First-principles data

At the G0W0@r²SCAN level, rock-salt LiBr (space group #225) (at the r²SCAN equilibrium geometry) shows a calculated VBM–CBM gap of 7.77 eV. Experiment gives it a band gap of 7.6 eV.